First-principles data

Calculations on BiMgF5 (P21/c) with r²SCAN shifted to the HSE06 gap+SOC yield a refractive index at long wavelengths of 1.61, an electronic permittivity of 2.60, a refractive index at 589 nm of 1.64, a birefringence at long wavelengths of 0.038, a birefringence at 589 nm of 0.040 and a Abbe number of 42.
With r²SCAN, we obtain for Mg3NiRu2Sn3 (P-62m) a nearest neighbours (Mg–Ni) of 2.55 Å, a nearest neighbours (Mg–Ru) of 2.74 Å and a nearest neighbours (Ni–Sn) of 2.78 Å.
Calculations on CdHg4Zn3S8 (R3m) with r²SCAN yield a mean electron mass of 0.09 electron masses.
With HSE, we obtain for La3AgSiSe7 (P63) an electronic permittivity of 7.15, a refractive index of 2.67, a birefringence of 0.027, a reflectance below the gap of 0.208 and an electronic polarisability of 50.4 Å³ per formula unit.
With r²SCAN, we obtain for ThSiO4 (P21/c) a field gradient Vzz (Th) of 34.1 ×10²¹ V/m², a field gradient's asymmetry (Th) of 0.50, a quadrupole coupling size (Th) of 2561 MHz, a highest NQR line (Th) of 735 MHz, a field gradient Vzz (Si) of -1.93 ×10²¹ V/m² and a field gradient's asymmetry (Si) of 0.46.
Calculations on mobile electrons in NaTaN2 (R-3m) with r²SCAN+SOC yield a Seebeck coefficient at 600 K (doping 1e+18 per cm³) of -663 μV/K, a Seebeck coefficient at 600 K (doping 1e+19 per cm³) of -465 μV/K, a Seebeck coefficient at 600 K (doping 1e+20 per cm³) of -272 μV/K and a Seebeck coefficient at 600 K (doping 1e+21 per cm³) of -112 μV/K.
Calculations on 2H-Ag (+2% biaxial strain in the (11-20) plane, other dimensions held) with HSE yield a lowest optical phonon at the zone centre (negative if imaginary) of 60.57 cm⁻¹.
With r²SCAN, we obtain for Sc3Fe4Ge4 (Immm) a field gradient Vzz (Fe) of -4.73 ×10²¹ V/m² and a field gradient's asymmetry (Fe) of 0.60.
Calculations on BaSr2(PO4)2 (R-3m) (at 300 K) with r²SCAN yield a cubic forces at classical thermal displacements percent of harmonic of 14, a four phonon percent of heat carrying phonons scattering of 17 and a tunnelling percent of conductivity of 16.
With r²SCAN+rVV10, we obtain for P4mm PbTiO3(100) on F-43m CuI(110) a work of separation of 0.37 J/m², a shortest distance across of 2.12 Å and an interface dipole of -0.79 eV.
Calculations on ScZn2Al (P4/mmm) with r²SCAN yield a unscreened plasma energy of free electrons of 6.26 eV, a least unscreened plasma energy over polarisations of 6.01 eV, a lowest plasmon of 14.17 eV, a plasmonic quality −ε1/ε2 at 633 nm of 0.16, a sunlight absorbed by an opaque piece of 37 % and a daylight through a 10 nm film of 28 %.
Calculations on MgAl2O4 spinel with BEEF-vdW yield a volume of 9.8 Å³ per atom. As measured, MgAl2O4 (Fd-3m) has a volume of 9.42 Å³/atom (diffraction).